Simulation summary

Crystal & Symmetry & System & observed & Method & Remark & Result \\
\hline
rock-salt ScAs & Fm-3m & +2% biaxial strain in the (001) plane & unstrained ScAs (Fm-3m): resistivity 219 μΩ cm (powder, 300 K, four-lead) & PBEsol & - & ρ(300 K) 16.4 μΩ cm \\
Sr$_{3}$Mn$_{2}$ZnP$_{4}$ & P3m1, No. 156 & - & - & r²SCAN+rVV10 & - & volume 23.8 Å^3/atom \\
TaVFe$_{6}$ & P4/mmm, No. 123 & - & - & r2SCAN & - & mass density 9.39 g cm⁻³; energy relative to the most stable decomposition products 37 meV atom⁻¹; E$_{coh}$ per atom 5.13 eV atom⁻¹; total density of states (TDOS) at E$_{F}$ 0.51 per eV per atom \\
KTlCl2 & P4/mmm & - & - & HSE06 & - & calculated smallest valence-to-conduction band separation at the same k-point 3.42 eV \\
Nb$_{2}$Rh$_{6}$B & I4/mmm, No. 139 & - & - & r2SCAN & - & ΔH$_{f}$ -0.55 eV atom⁻¹ \\
CdI2-type MgI$_{2}$ & - & freestanding sheet, 4-layer-thick film & - & CHGNet 0.3.0+D3(BJ) (machine-learned potential) & - & cleavage energy E$_{cl}$ 0.28 J/m2 \\
RbAc$_{2}$CuTeSe$_{3}$ & Cmcm, No. 63 & temperature: 300 & - & Boltzmann equation in PET-MAD, on a structure that the potential relaxed and DFT didn't & - & direction-averaged lattice thermal conductivity at 300 K from the phonon BTE with a machine-learning interatomic potential 0.72 W/(m K); largest principal value of the lattice thermal conductivity tensor at 300 K (machine learning interatomic potential, phonon BTE) 1.00 W/(m K); Boltzmann-transport lattice thermal conductivity κ$_{l}$ along the poorest-conducting direction at 300 K from a machine-learned force field 0.56 W/(m K); lattice thermal conductivity anisotropy ratio κ$_{max}$/κ$_{min}$ at 300 K (BTE, machine-learned potential) 1.78; isotopically pure mean κ$_{L}$ at 300 K (MLIP, BTE) 0.73 W/(m K); avg. phonon linewidth/frequency (300 K, BTE, ML potential) 5.3 % \\
KAgSe & P4/nmm, No. 129 & - & - & r2SCAN & - & magnetization M 0.00 Bohr magnetons per atom \\
AtO3H & P212121 & - & - & r²SCAN+D4 & - & volume 12.2 Å^3/atom \\
Li$_{4}$Mo$_{5}$O$_{10}$ & C2/m, No. 12 & - & - & r²SCAN+U & - & site magnetic moment (max.) 1.70 μB; μ_0M_s 0.00 T \\
NiB & Cmcm & at 9 GPa & - & revPBE & - & electronic density of states near the Fermi level (within about 0.2 eV) 0.275 states/eV per atom; mean Fermi speed 4.869 10⁵ m/s \\
CdI2-type PdTe$_{2}$ & - & biaxial ε$_{∥}$ = +0.8%, (0001) plane & unstrained PdTe2 (CdI2 type, P-3m1): density 8.29 g/cm³ (polycrystal); unstrained PdTe2 (trigonal 1T (CdI2 type), P-3m1): a = 4.037 Å (single crystal, X-ray diffraction) & PBEsol & - & lattice constant a 4.073 angstrom; lattice constant c 5.019 angstrom; mass density 8.327 g cm⁻³; ⟨d$_{NN}$⟩ 2.704 angstrom; shortest Te–X distance (X in the first shell) 2.704 angstrom; longest center-to-vertex distance in the Te coordination polyhedron 2.704 angstrom \\
TiTa2Ge2 & P4/mbm & no spin & - & r2SCAN & - & ΔH$_{f}$ -0.47 eV atom⁻¹ \\
CaBe2N2 & I4/mcm & - & - & r²SCAN+rVV10 & - & ΔH$_{f}$ -1.32 eV atom⁻¹ \\
L11 PtCu & R-3m & at 20 GPa & - & r2SCAN & doubtful & electronic density of states near the Fermi level (within about 0.2 eV) 0.361 states/eV per atom \\
AuIn$_{3}$ & Pm-3m, No. 221 & - & - & r2SCAN & - & magnetization M 0.00 Bohr magnetons per atom \\
YSbO$_{3}$ & R-3, No. 148 & - & - & r²SCAN+U & - & mass density 4.52 g cm⁻³; energy relative to the most stable decomposition products 144 meV atom⁻¹ \\
K2PtP2 & Cmcm & - & - & PBE & - & mass density 4.36 g cm⁻³; energy relative to the most stable decomposition products 210 meV atom⁻¹; E$_{coh}$ per atom 3.19 eV atom⁻¹; total density of states (TDOS) at E$_{F}$ 0.68 per eV per atom \\
RbBrCl & I4/mmm, No. 139 & - & - & r²SCAN+rVV10 & - & ΔH$_{f}$ -1.53 eV atom⁻¹ \\
HfNbB2 & R-3m & - & - & PBEsol & - & bulk modulus B$_{0}$ 212 GPa \\
CaZr$_{2}$S$_{3}$ & P-3m1, No. 164 & - & - & r²SCAN+rVV10 & - & solar absorptance of a flat surface 45 %; localised surface plasmon Q factor (−ε$_{1}$/ε$_{2}$) for 633 nm light 0.00; reflectance at 633 nm 54 %; T$_{vis}$ (daylight, 10 nm thick film) 29 %; 633 nm reflectivity contrast between light polarizations 11 points \\
Rb$_{3}$AuO & Pm-3m, No. 221 & lattice parameters set to K$_{3}$AuO values & - & PBE & - & electronic density of states near the Fermi level (within about 0.2 eV) 0.203 states/eV per atom \\
Sr$_{2}$Bi$_{2}$IBr & P4mm, No. 99 & - & - & r²SCAN, from the optical spectrum & - & intraband plasma energy ħω_p 5.16 eV \\
Al$_{3}$P$_{2}$N & Imm2, No. 44 & - & - & PBEsol & - & Hill-averaged shear modulus G$_{H}$ 57.10 GPa; aggregate Young's modulus Y (VRH) 145.9 GPa; Hill-averaged Poisson ratio 0.278; Vickers hardness (empirical model) 8.622 GPa; polycrystalline longitudinal sound velocity 8.389 km s⁻¹ \\
Lu & P63/mmc & -1% uniaxial strain along [0001] & unstrained Lu (P63/mmc): band gap 0 eV (a metal, no gap) & r2SCAN & - & calculated bandgap 0.00 eV \\
Cs$_{2}$BiH & Pnma, No. 62 & - & - & G0W0 with spin-orbit coupling & - & calculated bandgap 1.78 eV \\
BiSbSe$_{2}$Te & - & freestanding sheet, parallel bilayer, Se-on-Te stacking & - & PBE+D3(BJ) & - & VBM depth below vacuum 5.28 eV \\
Ba$_{3}$HfTi$_{2}$O$_{9}$ & Pmm2, No. 25 & -0.8% uniaxial deformation along [010] & - & SevenNet-0 (machine-learned potential) & - & strain energy E$_{s}$ 0.597 meV atom⁻¹; applied uniaxial stress (σ > 0 for tension) -1.716 GPa \\
YHI & R-3m, No. 166 & - & - & r²SCAN+rVV10 & - & mass density 5.17 g cm⁻³; E$_{coh}$ per atom 3.91 eV atom⁻¹; total density of states (TDOS) at E$_{F}$ 0.111 per eV per atom \\
Ba$_{3}$SiO$_{2}$ & P-42m, No. 111 & - & - & r2SCAN & - & volume 25.7 Å^3/atom \\
Fe2Co5 & C2/m & (100) surface, 12.2 Å film & - & PBE & - & electronic density of states near the Fermi level (within about 0.2 eV) 0.917 states/eV per atom; spin polarization around the Fermi energy -60.86 %; largest local spin magnetic moment μ$_{spin}$ 2.824 μB \\
pyroxene-type BiGaO$_{3}$ & - & - & - & r2SCAN & - & Tr(κ$_{L}$)/3 of the isotopically pure material at 300 K (BTE, r2SCAN functional) 2.89 W/(m K); Γ$_{4ph}$/Γ$_{total}$ of heat-carrying phonons at 300 K (r2SCAN, BTE) 12 % \\